Computed values

We ran rSCAN on zinc telluride (ZnTe) (F-43m) (-1.5% biaxial strain in (110), no Poisson relaxation) and found that its harmonic average of the effective mass of holes over crystal directions is 0.230 m_0, its strain-induced change in total energy is 5.820 meV atom⁻¹ and its average in-plane stress (tensile positive) is -1.956 GPa. Experiment gives unstrained ZnTe (F-43m) a hole mass of 0.6 m_e (300 K). When Ga2AlN3 (P3m1) (ε_biax = +1% in the (0001) plane) is calculated with DFT-r2SCAN, the harmonic average of the effective mass of holes over crystal directions is 0.470 m_0, the strain-induced change in total energy is 3.112 meV atom⁻¹ and the average in-plane stress (tensile positive) is 4.650 GPa. When defect chalcopyrite cadmium gallium sulfide (I-4) (under an applied pressure of 1.5 GPa) is calculated with TASK, the harmonic average of the effective mass of holes over crystal directions is 0.548 m_0. In experiments on CdGa2S4 (I-4) at ambient pressure, the hole mass is 0.59 m_e (single crystal, 10 K, analysis of measured exciton spectra). When NaN3 (R-3m) (at 7.5 GPa) is calculated with DFT (LDA), the harmonic average of the effective mass of holes over crystal directions is 1.778 m_0. We ran SCAN on rubidium iodide (RbI) (Pm-3m) (at the lattice parameters of CsI) and found that its harmonic average of the effective mass of holes over crystal directions is 1.099 m_0. We ran DFT-PBEsol on Li2GeN2 (I4/mmm) and found that its harmonic average of the effective mass of holes over crystal directions is 1.112 m_0, its second-order elastic constant C11 is 63.93 GPa, its second-order elastic constant C12 is 19.19 GPa, its second-order elastic constant C13 is 35.68 GPa and its second-order elastic constant C33 is 145.8 GPa. We ran PW91 on rock-salt SrS (Fm-3m) and found that its harmonic average of the effective mass of holes over crystal directions is 0.518 m_0. When alpha-GeTe (R3m) (+2% biaxial strain in the (0001) plane, other dimensions held) is calculated with DFT-PBEsol (remark: doubtful), the harmonic average of the effective mass of holes over crystal directions is 0.173 m_0. As measured, GeTe (R3m) has a hole mass of 0.3 m_e (2e+20 carriers per cm³, density-of-states). When calcite (calcium carbonate) (under an applied pressure of 20 GPa) is calculated with DFT-PBEsol, the harmonic average of the effective mass of holes over crystal directions is 2.168 m_0. When Sr2HfSnO6 (P4/m) is calculated with DFT-PBEsol, the harmonic average of the effective mass of holes over crystal directions is 1.134 m_0. We ran BLYP on TiSiC2 (P-4m2) and found that its harmonic average of the effective mass of holes over crystal directions is 1.285 m_0. When a 2D slab of MoSSe is calculated with DFT-PBEsol, the harmonic average of the effective mass of holes over crystal directions is 0.653 m_0. We ran DFT-PBEsol on rock-salt sodium bromide and found that its harmonic average of the effective mass of holes over crystal directions is 0.951 m_0, its G_Hill is 12.62 GPa, its VRH Young's modulus is 31.90 GPa, its second-order elastic constant C11 is 48.30 GPa, its second-order elastic constant C12 is 9.65 GPa and its second-order elastic constant C44 is 9.42 GPa. As measured, it has a shear modulus of 11 GPa (cubic, 293 K, polycrystalline average calculated from single-crystal elastic data), a Young's modulus of 29 GPa, a C11 of 40.37 GPa (single crystal, 298 K), a C12 of 10.01 GPa (300 K) and a C44 of 9.7 GPa (rock-salt, single crystal, 293 K). We ran WC on ordered CdS0.5Se0.5 (P-4m2) (ε_biax = -0.8% in the (001) plane) and found that its harmonic average of the effective mass of holes over crystal directions is 0.175 m_0. When GeBi2Sb2I2 (R-3m) is calculated with DFT (LDA), the harmonic average of the effective mass of holes over crystal directions is 0.071 m_0. When dithallium carbonate (Tl2CO3) (C2/m) (ε_biax = +4.5% in the (010) plane) is calculated with DFT-PBEsol (remark: doubtful), the harmonic average of the effective mass of holes over crystal directions is 1.999 m_0.